Simulation summary

| Formula | Symmetry | Method | Theoretical bandgap energy [eV] | experiment |
|---|---|---|---|---|
| trigonal Ge2 La1 Li1 Zn2 | P-3m1 | r²SCAN | 0.00 | - |
| CdCl2-type CoCl₂ | R-3m | r²SCAN | 1.56 | optical gap 3.35 eV (single crystal, charge-transfer absorption edge) |